PdAu2Bi6 (P21/c) by r2SCAN+rVV10 => formation energy -0.01 eV atom⁻¹
orthorhombic Ba<sub>2</sub>HgSb<sub>2</sub> (Cmc2<sub>1</sub>, orthorhombic) by GAM (remark: doubtful: it includes the strain energy of another functional's geometry) => formation energy -0.48 eV atom⁻¹
LaAl4Si3 (Cmcm) by PBEsol => formation energy -0.23 eV atom⁻¹
Ag3CuCl8 (C2/m) by r2SCAN+rVV10 => formation energy -0.62 eV atom⁻¹
Ni3Sn-type LaAl<sub>3</sub> by BLYP => formation energy -0.50 eV atom⁻¹; vs lab value: formation enthalpy = -176 kJ/mol (powder, direct calorimetry)
pretulite (ScPO<sub>4</sub>) by r2SCAN+D4 => formation energy -3.22 eV atom⁻¹
tetragonal Pd<sub>4</sub>AgAu<sub>4</sub> (I4/mmm, tetragonal) by r2SCAN => formation energy -0.10 eV atom⁻¹
trigonal Pt<sub>2</sub>PdAu<sub>3</sub> (P-3m1, trigonal) by r2SCAN => formation energy -0.03 eV atom⁻¹
orthorhombic MgSiPAs (I2<sub>1</sub>2<sub>1</sub>2<sub>1</sub>, orthorhombic) by MACE-MPA-0+D3(BJ) (machine-learned potential) => formation energy -0.35 eV atom⁻¹
trigonal La<sub>2</sub>CCl<sub>2</sub> (P-3m1, trigonal) by r2SCAN+D3(BJ) => formation energy -1.71 eV atom⁻¹
tetragonal Cs<sub>2</sub>Mg<sub>2</sub>SbBi (P4mm, tetragonal) by HSE06 => formation energy -0.63 eV atom⁻¹
trigonal CuAg<sub>2</sub>In<sub>2</sub> (P-3m1, trigonal) by PBEsol => formation energy 0.03 eV atom⁻¹
tetragonal YSc<sub>2</sub>Zn<sub>2</sub> (P4/mbm, tetragonal) by r2SCAN => formation energy -0.24 eV atom⁻¹
cubic LiTiPtAl (F-43m, cubic) by HSE06 (remark: doubtful: it includes the strain energy of another functional's geometry) => formation energy -0.98 eV atom⁻¹
WCuAl (P3112) by PBEsol => formation energy 0.20 eV atom⁻¹
rhombohedral ScTi<sub>2</sub>B<sub>2</sub>N<sub>2</sub> (R-3m, rhombohedral) by r2SCAN => formation energy -1.64 eV atom⁻¹